formula & space group & system & lab value & functional & result \\
\hline
MnP-type NiSi & Pnma & - & Sommerfeld coefficient = 1.73 mJ/(mol K²) & PBEsol+DMFT & γ$_{el}$ 1.174 mJ/(mol K²) \\
HfZr2 & Cmcm & - & - & r²SCAN & E$_{hull}$ 42 meV atom⁻¹; cohesion energy 5.90 eV/atom; density of states at the Fermi level 0.74 per eV per atom; γ$_{band}$ 5.19 mJ/(mol K²); D$_{calc}$ 8.64 g/cm3; SOC-corrected formation energy 0.010 eV/atom \\
Fe1 N1 & F$\bar{4}$3m & - & - & r2SCAN, quasi-harmonic to first order, at constant pressure, with the electrons' part, if any & constant-pressure heat capacity C$_p$ at 300 K computed with the r2SCAN functional 37.8 J/(mol K) \\
AuPS2 & Pm & - & - & r2SCAN+rVV10 & vibrational contribution to the entropy at 50 K 22.0 J/(mol K); vibrational contribution to the entropy at 100 K 48.4 J/(mol K); vibrational contribution to the entropy at 200 K 92.0 J/(mol K); vibrational contribution to the entropy at 298 K 124.4 J/(mol K); vibrational contribution to the entropy at 600 K 188.8 J/(mol K); vibrational contribution to the entropy at 1000 K 238.4 J/(mol K) \\
Co3 Cu1 Pt3 & Cm & +4.5% shear deformation between [001] and [010] & - & PBEsol+DMFT & γ$_{el}$ 123.76 mJ/(mol K²) \\
Sc6Ni5Ga & Cmmm & - & - & r²SCAN & E$_{hull}$ 24 meV atom⁻¹; cohesion energy 4.68 eV/atom; density of states at the Fermi level 0.70 per eV per atom; γ$_{band}$ 19.9 mJ/(mol K²); D$_{calc}$ 5.43 g/cm3 \\
Ca3Mg2Au2P4 & P-3m1 & - & - & r²SCAN & E$_{hull}$ 2 meV atom⁻¹; cohesion energy 3.80 eV/atom; density of states at the Fermi level 0.012 per eV per atom; γ$_{band}$ 0.3 mJ/(mol K²); D$_{calc}$ 4.89 g/cm3; SOC-corrected formation energy -1.079 eV/atom \\
Mg1 N1 Zr2 & R$\bar{3}$m & - & - & r²SCAN & E$_{hull}$ 62 meV atom⁻¹; cohesion energy 5.44 eV/atom; density of states at the Fermi level 0.67 per eV per atom; γ$_{band}$ 6.36 mJ/(mol K²); D$_{calc}$ 5.08 g/cm3 \\